Computed values

Crystal, Symmetry, Case, Theory, Remark, Result, measured
LaMnAs2, P4/nmm, -, r²SCAN, -, states at the Fermi level 0.38 per eV per atom, -
PbGe2S6, Fdd2, -, GW (G0W0@PBEsol), doubtful: the result may owe much to the strain of another method's geometry, calculated smallest direct gap 1.258 eV, -
Ba2IrAu, P21/m, -, r²SCAN, -, plasma frequency 2.49 eV; rms Fermi velocity 3.23 ×10⁵ m/s; resistivity times mean free path 27.9 ×10⁻¹⁶ Ω m²; lowest plasma frequency 2.11 eV; highest plasma frequency 2.99 eV; resistivity times mean free path along best axis 21.1 ×10⁻¹⁶ Ω m², -
M-yttrium orthotantalate, C2/c, "C dopant on an O site (C_{O}) (3-fold site), 6.25% C substitution", HSEsol, -, calculated widest gap near the Fermi level 2.451 eV; calculated gap between filled and empty levels 2.451 eV; net spin moment of the cell 2 μB; largest spin moment on one atom 1.051 μB, undoped YTaO4 (C2/c): band gap = 5.0 eV (transmittance)
YZr4N4, I4/m, -, r²SCAN+rVV10, -, volume 13.9 Å³ per atom, -
CeTa3O9, C2/m, -, r²SCAN+U, -, energy above hull 7 meV/atom; density 8.77 g/cm³, -
Ti3NbPd8, C2/m, -, LDA (VWN), -, density of states within about 0.4 eV of the Fermi level 0.653 states/eV per atom, -
β-Mo2N(001) covered by rock-salt ThSe(100), -, -, r²SCAN+rVV10, -, work of separation 2.26 J/m²; shortest distance across 2.46 Å; contact potential -1.10 eV, -
Nb3Ti2Mo, Amm2, -, GGA-PBEsol, -, lowest optical phonon at the zone centre (negative if imaginary) 122.4 cm⁻¹, -
LiThO2, R-3m, -, r²SCAN, -, volume 13.8 Å³ per atom, -
InRhF6, C2/m, "two-dimensional crystal, 1 ML", HSE06+D3, -, cleavage energy 0.21 J/m², -
azurite Cu3(CO3)2(OH)2, -, -, r²SCAN, -, shear modulus 23.7 GPa; Young's modulus 61.4 GPa; Poisson ratio 0.30; density 3.76 g/cm³; hydrostatic bulk modulus 43.2 GPa; universal anisotropy index 1.6, density = 3.77 g/cm³ (azurite)
PbMgCdO4, Imma, -, r²SCAN+rVV10, -, volume 13.3 Å³ per atom, -
CdAlSbS, R3m, "S on the Sb site (S_{Sb}), growth conditions giving the lowest defect formation energy", r²SCAN+rVV10 with HSE06 band edges, -, formation energy with Fermi level in mid gap 0.61 eV, -
Ca2AuO2I, R-3m, +1.5% biaxial strain in the (10-10) plane, DFT-LDA, -, calculated band gap 1.70 eV, -
PdTe2–monolayer GeSe interface, -, -, r²SCAN+rVV10, -, unrelaxed work of separation 0.387 J/m²; spacing 3.223 Å; work function of the contact 4.789 eV; change of vacuum level on adding the sheet -0.153 eV, -